Compound; Space group; Case; Functional; Remark; Mean atomic volume [Å^3/atom]; experiment
Ti2MnIr2AgAl2; P-4m2; -; DFT-r2SCAN; -; 14; -
Ti5TaNb2; Cm; -; DFT-r2SCAN; -; 18; -
CuSiO3; Pbcn; -; r2SCAN+U; -; 11; CuSiO3 (R-3): volume = 15.50 Å³/atom (diffraction)
Si2GeP4; Imma; -; MACE-MPA-0 (machine-learned potential); -; 18; -
C20H26CoF8N4O10; P-1; -; r2SCAN+rVV10; -; 10; -
Sr2CeBiO6; P21/c; -; DFT-r2SCAN; -; 16; -
TaTiAl10; R-3; -; EAM (force field); doubtful: it relaxed to a cell whose proportions differ from the given one's by over 8%; 17; -
C30H36Br2N2O4; P-1; at 1.5 GPa; r2SCAN+D4; -; 8; C30H36Br2N2O4 (P-1) at ambient pressure: volume = 9.52 Å³/atom (153 K, diffraction)
Mn2MoO6; P42/mnm; -; r2SCAN+U; -; 10; -
La4CoAg2; C2/m; under 6 GPa pressure; PET-OMat-S (machine-learned potential); -; 25; -
CaAl2As2O7; R32; -; DFT-r2SCAN; -; 14; -
K3AuSn4; Pmmn; under 1 GPa pressure; DFT-PBEsol; -; 33; -
Ba3MgTe4; Pm-3m; -; DFT-r2SCAN; -; 41; -
TaW3; Immm; -; DFT-r2SCAN; -; 16; -
BaCaOS; P63mc; -; DFT-r2SCAN; -; 26; -
Ba3MnU2S9; P-3m1; -; r2SCAN+rVV10; -; 26; -
ordered InP0.25As0.75; R-3m; -; DFT-r2SCAN; -; 22; -
Sr2SnGe2; Cmmm; -; DFT-r2SCAN; -; 28; -
Sn5Te7; P-3m1; -; r2SCAN+rVV10; -; 32; -
TiMnFePt; F-43m; -; DFT-r2SCAN; doubtful; 14; -
CaLaLiIn; P4/nmm; -; DFT-PBEsol; -; 28; -
Pb4O(PO4)2; P21/c; -; DFT-r2SCAN; -; 16; volume = 15.75 Å³/atom (diffraction)
LaInTeSe; R3m; -; SevenNet-0 (machine-learned potential); -; 34; -
In2Al4N3P3; P3m1; -; N12; -; 16; -